Calculated properties

* silver aluminate (P6$_{3}$/mmc, No. 194): r²SCAN unit-cell parameter a 2.880 angstrom, lattice constant c 12.26 angstrom, calculated density 6.293 g/cm³, mean nearest-neighbor separation 1.966 angstrom, minimum distance from Ag to any other atom 2.110 angstrom [observed: a = 2.896, c = 12.219 Å (structure determination)]
* CuNiSr$_{2}$As$_{2}$ (P-6m2, No. 187): GGA-PBEsol unit-cell parameter a 4.105 angstrom, lattice constant c 8.764 angstrom, calculated density 5.808 g/cm³, mean nearest-neighbor separation 2.647 angstrom
* manganese orthosilicate (Pnma, No. 62): rev-vdW-DF2 unit-cell parameter a 10.517 angstrom, b 6.255 angstrom, lattice constant c 4.910 angstrom [observed: a = 10.599, b = 6.253, c = 4.901 Å (neutron powder diffraction, on the paper's own axes)]
* ordered Rb$_{0.5}$K$_{0.5}$MgBi (P4mm, No. 99): r²SCAN unit-cell parameter a 4.939 angstrom, lattice constant c 8.595 angstrom
* alpha-Bi2SeO5 (Aem2), -1.6% biaxial strain in the (100) plane: r2SCAN+D3(BJ) unit-cell parameter a 11.52 angstrom, b 16.01 angstrom, lattice constant c 5.393 angstrom, calculated density 7.705 g/cm³, mean nearest-neighbor separation 1.924 angstrom, minimum distance from O to its nearest neighbors 1.698 angstrom [observed: Bi2SeO5 (Aem2): a = 11.425, b = 16.244, c = 5.487 Å (293 K, diffraction, on the paper's own axes)]
* chalcopyrite-type zinc silicon phosphide: PBE+D3 unit-cell parameter a 5.353 angstrom, lattice constant c 10.416 angstrom [observed: a = 5.4, c = 10.441 Å (chalcopyrite, 298 K)]
* AuCuLaGe$_{2}$ (I-4m2, No. 119): r²SCAN unit-cell parameter a 4.317 angstrom, lattice constant c 10.48 angstrom, calculated density 9.260 g/cm³, mean nearest-neighbor separation 2.681 angstrom
* GaTi$_{4}$Ge$_{7}$ (C2, No. 5), Pb$_{Ge}$ (site 1 of 5), 1 in 28: r²SCAN unit-cell parameter a 5.207 angstrom, b 5.207 angstrom, lattice constant c 14.56 angstrom, mean dopant-site bond length (CN = 12) 2.946 angstrom, volume change per atom 1.507 %